- Zn2SeTe (P-4m2): Stillinger-Weber (force field) V/N 25.6 Å³ per atom
- Al2 Ga1 N3 (P3m1): LDA V/N 10.5 Å³ per atom
- In (I4/mmm): PBE V/N 27.5 Å³ per atom [experiment: volume = 26.02 Å³/atom (diffraction)]
- Br1 Cs4 F2 (R-3m): r2SCAN+rVV10 V/N 40.0 Å³ per atom
- fcc Cu, under an applied pressure of 4.5 GPa: GFN1-xTB (tight binding) V/N 13.2 Å³ per atom [experiment: Cu (Fm-3m) at ambient pressure: volume = 11.81 Å³/atom (diffraction)]
- zincblende ZnTe: r2SCAN V/N 28.6 Å³ per atom [experiment: volume = 28.22 Å³/atom (diffraction)]
- Ni2 Ta1 Te3 (P2<sub>1</sub>/m): r2SCAN+rVV10 V/N 21.1 Å³ per atom
- Br6 Na2 Sn1 (P-31m): vdW-DF3-opt2 V/N 30.9 Å³ per atom
- Cl2 F4 In3 Ti1 (P4/mmm): r2SCAN+U V/N 21.4 Å³ per atom
- Be1 Na4 P2 (R-3m): r2SCAN+rVV10 V/N 23.0 Å³ per atom
- Hf2 O6 Th1 (P321): r2SCAN+rVV10 V/N 11.9 Å³ per atom
- β-MgPd3 (Pm-3m): PBEsol V/N 14.9 Å³ per atom
- Mg5 Sb2 Si1 (I-4m2): r2SCAN+rVV10 V/N 26.0 Å³ per atom
- L12 Zr<sub>3</sub>Al, under an applied pressure of 8 GPa: PBE V/N 19.6 Å³ per atom [experiment: Zr3Al (Pm-3m) at ambient pressure: volume = 21.18 Å³/atom (diffraction)]
- RaPaUO6 (P4/nmm): r2SCAN+U V/N 18.2 Å³ per atom
- LiTcO4·3H2O (P63mc): r2SCAN+rVV10 V/N 9.3 Å³ per atom
- Be1 Cl4 Mn1 (Pc): r2SCAN+U V/N 24.8 Å³ per atom
- Cs2PdAs2 (Cmcm): r2SCAN+rVV10 V/N 33.1 Å³ per atom
- Cr1 In1 O3 (R3c), (11-20)-plane biaxial strain: -2%: PET-OMat-S (machine-learned potential) V/N 11.3 Å³ per atom
- zincblende BeSe (F-43m): PBEsol V/N 17.0 Å³ per atom
- Li1 Pt2 (Fd-3m): LDA V/N 16.2 Å³ per atom [experiment: volume = 18.29 Å³/atom (diffraction)]
- ordered Sc<sub>0.5</sub>Al<sub>0.5</sub>N (P3m1), (0001)-plane biaxial strain: +0.8%: PW91 V/N 12.7 Å³ per atom
- Fe4 Hf1 Sc1 (P6<sub>3</sub>mc): r2SCAN V/N 14.6 Å³ per atom
- stibivanite (VSb2O5) (C2/c): r2SCAN+U V/N 15.3 Å³ per atom [experiment: volume = 14.76 Å³/atom (diffraction)]
- Rb1 S2 Y1 (R-3m): LDA V/N 25.5 Å³ per atom [experiment: volume = 26.95 Å³/atom (302 K, diffraction)]
- Hg3 Tb1 (P6<sub>3</sub>/mmc): r2SCAN V/N 23.4 Å³ per atom
- Nd1 O4 Pa1 (I4<sub>1</sub>/amd): r2SCAN V/N 13.7 Å³ per atom
- Li1 Mg7 (P-6m2): PBEsol V/N 22.0 Å³ per atom
- Li3TiSbO6 (C2): r2SCAN V/N 10.3 Å³ per atom
- Ag1 Cu1 Sb2 (P-3m1): WC V/N 21.0 Å³ per atom
- Na1 Se2 Y1 (R-3m): PBEsol V/N 24.9 Å³ per atom
- w-BN (P6<sub>3</sub>mc): PET-OMAD-S (machine-learned potential) V/N 5.9 Å³ per atom [experiment: BN (F-43m): volume = 5.91 Å³/atom (diffraction)]